When the (100) surface of ScMo2O6 in P42/mnm is calculated with r2SCAN, the surface energy is 1.2 J/m².
We ran PBEsol on CoIrSb2O8 in P-1 (biaxially strained by -0.75% in the (010) plane) and found that its volume is 11 Å³ per atom.
We ran r²SCAN+rVV10 on BaPbBr4 in P4/mmm and found that its hole mass (in the ab plane) is 1.0 m_e and its hole mass (along c) is 1.9 m_e.
When Er on Mg's site in Mg4Se3S in Pmn21 (site 4b at 0.24 0.67 0.0) is calculated with r²SCAN+rVV10 with HSE06 band edges (remark: further charges may be stable), the zero phonon line (hole capture at charge 0) is 3.45 eV, the relaxation energy (hole capture at charge 0) is 0.94 eV, the mean phonon energy (hole capture at charge 0) is 25 meV, the lower bound on the Huang Rhys factor (hole capture at charge 0) is 36.9, the classical barrier to nonradiative capture (hole capture at charge 0) is 1.68 eV and the emission peak if radiative (hole capture at charge 0) is 2.51 eV.
When Cs2LiInSb2 in Ibam is calculated with r²SCAN+rVV10, the hole mass (along a) is 0.37 m_e, the hole mass (along c) is 0.55 m_e and the hole mass (along b) is 2.8 m_e.
When Cs2Ge2S5 in C2/c (temperature: 300 K) is calculated with r²SCAN+rVV10, the median free path (heat carriers) is 16 nm, the median speed (heat carriers) is 1.3 km/s and the median lifetime (heat carriers) is 10 ps.
We ran DD-RSH-CAM on the H_i defect in weberite-type Y3TaO7 in C2221 and found that its transition level above valence band (+1/-1) is 4.25 eV and its transition level below conduction band (+1/-1) is 2.25 eV.
We ran r²SCAN+U on Ce3NbO7 in Cmcm and found that its mean Bader basin volume (Ce) is 17.7 Å³, its mean Bader basin volume (Nb) is 9.1 Å³ and its mean Bader basin volume (O) is 14.4 Å³.
Experimentally, PbZr0.2Ti0.8O3 (alloy, P4mm) has a refractive index of 2.607 (film, at 633 nm, prism coupling). When Pb5ZrTi4O15 in Cmm2 is calculated with r2SCAN, the refractive indices for light polarised (along a) is 2.457, the refractive indices for light polarised (along b) is 2.456 and the refractive indices for light polarised (along c) is 2.386.
When a (111) slab of Zn2SnO4 in Cmmm (2 O termination above Zn) is calculated with r2SCAN, the tensile surface stress averaged over directions is 2.9 N/m.
We ran PBEsol on Ni3CuAl2 in P4/mmm and found that its density of states within about 0.2 eV of the Fermi level is 0.502 states/eV per atom.
We ran r²SCAN+U+rVV10 shifted to the HSE06 gap on Mn2PdI6 in P-31m and found that its computed onset above band gap is 0.06 eV, its onset of direct absorption at 10 per μm is 1.72 eV, its direct absorption at 589 nm is 1.1 per μm and its efficiency of an ideal solar cell 0.5 μm thick by direct absorption is 25.0 %.
As measured, Na (Im-3m) has a C44 of 4 GPa (single crystal). When body-centered cubic Na is calculated with rVV10 (remark: from a calculation that gave no moduli), the elastic constant C44 is 6.2 GPa and the elastic constant C66 is 6.2 GPa.
We ran r2SCAN on Y2O2(SeO4) in I41/acd and found that its energy above hull is 0.0 meV/atom, its cohesive energy is 5.65 eV/atom and its density is 5.16 g/cm³.
When SmOsGe3 in I4mm is calculated with PBEsol, the density of states within about 0.2 eV of the Fermi level is 2.253 states/eV per atom, the spin polarisation near the Fermi level is 82.14 % and the largest spin moment on one atom is 5.530 μB.
We ran r2SCAN on the (La_Hf + Ta_Hf) complex in ordered Hf0.5Zr0.5O2 in Pc (modeled as an ordered alloy) (remark: some electrons of La_Hf–Ta_Hf(-5) may be the host's own; La_Hf–Ta_Hf(-5) may not be converged; some electrons of Ta_Hf(-4) may be the host's own) and found that its binding energy (positive if they attract) (La_Hf(-1) + Ta_Hf(-4) → La_Hf–Ta_Hf(-5)) is 0.02 eV.
We ran r2SCAN on CuAuZnAl in F-43m and found that its absorption of a small sphere in water (400 to 700 nm) is 12 μm²/μm³ and its absorption of a small sphere in water (700 to 1350 nm) is 5.2 μm²/μm³.
When HfTa3Mo4 in P4/mmm is calculated with r2SCAN, the shear modulus is 55.6 GPa, the Young's modulus is 154 GPa, the Poisson ratio is 0.38, the density is 13.5 g/cm³, the hydrostatic bulk modulus is 218 GPa and the universal anisotropy index is 0.58.
When MnZrO3 in R3c is calculated with MS2, the computed smallest direct gap is 2.650 eV.
We ran r2SCAN on BaSr2Ga4 in Immm (remark: metallic, and in good metals electrons carry most of the heat) and found that its bulk over shear modulus is 1.69, its longitudinal sound speed is 3.70 km/s, its transverse sound speed is 2.13 km/s, its mean sound speed is 2.37 km/s, its Debye temperature is 226 K and its minimum lattice thermal conductivity is 0.46 W/(m K).
When Fe2Ga2O5 in P-3m1 (ferromagnetic configuration) is calculated with r2SCAN, the magnetic moment is 0.9 μB per atom.
When the neutral V_Ag defect (next to 3 Ag and 9 Pt) in Pt2Ag in P3 (calculated in a cell of 36 atoms) is calculated with HSE06, the density of states within about 0.4 eV of the Fermi level is 0.587 states/eV per atom.
We ran r²SCAN+rVV10 on CuMg3SbF5 in Pmn21 and found that its magnetic moment is 0.0 μB per atom.
When SmHP4O12 in P-1 is calculated with HSE06 (remark: 4f levels left out), the computed band gap is 7.9 eV.
When ordered SrTe0.5Se2.5 in P21212 is calculated with r²SCAN+rVV10, the mean Bader basin volume (Sr) is 18.7 Å³, the mean Bader basin volume (Te) is 23.2 Å³ and the mean Bader basin volume (Se) is 31.2 Å³.
When WSe2 (P63/mmc) is measured, the formation enthalpy is -190 kJ/mol (at 298 K). We ran HSE06+D3(BJ) on 1T-WSe2 in P-3m1 (remark: doubtful: it includes the strain energy of another functional's geometry) and found that its formation energy is -0.3 eV per atom.
When RbZn2(BO3)Cl2 in R32 is calculated with r2SCAN, the field gradient Vzz (O) is -6.24 ×10²¹ V/m², the field gradient's asymmetry (O) is 0.92, the quadrupole coupling size (O) is 3.86 MHz, the highest NQR line (O) is 1.04 MHz, the field gradient Vzz (Cl) is 9.68 ×10²¹ V/m² and the field gradient's asymmetry (Cl) is 0.00.
We ran HSE06 on ErAgSn in P63mc and found that its undoped Seebeck coefficient with scattering by density of states (300 K) is 6 μV/K, its undoped Seebeck coefficient with scattering by density of states (600 K) is 14 μV/K and its undoped Seebeck coefficient with scattering by density of states (900 K) is 18 μV/K.
We ran r²SCAN+rVV10 on Na2Mg(SO4)2·16H2O in P-1 and found that its nearest neighbours (H–O) is 0.97 Å, its nearest neighbours (S–O) is 1.48 Å, its nearest neighbours (Mg–O) is 2.04 Å and its nearest neighbours (Na–O) is 2.34 Å.
We ran r²SCAN with HSE06 band edges on Zn on Ge's site in LiNbO3-type ZnGeO3 in R3c (in the growth that favours it most) (remark: further charges may be stable) and found that its formation energy with Fermi level in mid gap is 2.30 eV.
We ran r2SCAN on CaGa5 in Immm and found that its electrons per atom (filled shells, Ga 4s) is 1.2, its band centre from the Fermi level (filled shells, Ga 4s) is -6.03 eV, its electrons per atom (filled shells, Ga 4p) is 2.1 and its band centre from the Fermi level (filled shells, Ga 4p) is -3.59 eV.
We ran HSE06 + spin-orbit coupling on electrons in ruarsite (RuAsS) in P21/c and found that its highest power factor over relaxation time (300 K) is 7.7 ×10¹⁰ W/(m K² s), its highest power factor over relaxation time (600 K) is 27 ×10¹⁰ W/(m K² s) and its highest power factor over relaxation time (900 K) is 45 ×10¹⁰ W/(m K² s).